In experiments on Ba2In5P5 (Pnma), the volume is 26.16 Å³/atom (293 K, diffraction). We ran r2SCAN+rVV10 on Ba$_{2}$In$_{5}$P$_{5}$ (Pnma) and found that its volume is 26.4 Å³ per atom.
When C$_{12}$H$_{12}$CoO$_{6}$ (P2$_{1}$/c) is calculated with r2SCAN+rVV10, the electron mass (at 10° from a) is 1.5 m_e, the electron mass (at 10° from the normal to the ab plane) is 14 m_e and the electron mass (along b) is 16 m_e.
We ran r2SCAN+rVV10 on Mg$_{3}$(TeO$_{3}$)$_{2}$Br$_{2}$ (C2/m) (remark: elastically unstable) and found that its elastic constant (C44) is -0.3 GPa, its elastic constant (C55) is 25.6 GPa, its elastic constant (C66) is 26.2 GPa, its elastic constant (C15) is -2.8 GPa, its elastic constant (C25) is -7.1 GPa and its elastic constant (C35) is -3.9 GPa.
When Bi$_{2}$Ga$_{2}$Cr$_{2}$O$_{9}$ (Pbam) is calculated with r2SCAN+U, the electron effective mass is 0.68 electron masses.
When Ti$_{2}$TaZn (P4/mmm) is calculated with DFT-r2SCAN (remark: metallic, and in good metals electrons carry most of the heat), the bulk over shear modulus is 2.79, the longitudinal sound speed is 4.58 km/s, the transverse sound speed is 2.26 km/s, the mean sound speed is 2.53 km/s, the Debye temperature is 295 K and the minimum lattice thermal conductivity is 0.77 W/(m K).
We ran r2SCAN+rVV10 on RbSeH (P2$_{1}$/m) and found that its vibrational free energy (50 K) is 69 meV/atom, its vibrational free energy (100 K) is 61 meV/atom, its vibrational free energy (200 K) is 34 meV/atom, its vibrational free energy (298 K) is -2 meV/atom, its vibrational free energy (600 K) is -153 meV/atom and its vibrational free energy (1000 K) is -407 meV/atom.
When non-crystalline In-Si-O (cation ratio In:Si = 82:18) is calculated with r2SCAN+rVV10 (remark: a learned potential made the glass; this method failed its lab check; its conductivities tend to be low), the Allen-Feldman thermal conductivity (100 K) is 0.400 W/(m K), the Allen-Feldman thermal conductivity (150 K) is 0.513 W/(m K), the Allen-Feldman thermal conductivity (200 K) is 0.588 W/(m K), the Allen-Feldman thermal conductivity (250 K) is 0.639 W/(m K), the Allen-Feldman thermal conductivity (400 K) is 0.716 W/(m K) and the Allen-Feldman thermal conductivity (500 K) is 0.740 W/(m K).
We ran DFT-r2SCAN on Zr$_{3}$Ag$_{2}$ (I4/mmm) and found that its mean Bader charge (Zr) is 0.85 e and its mean Bader charge (Ag) is -1.14 e.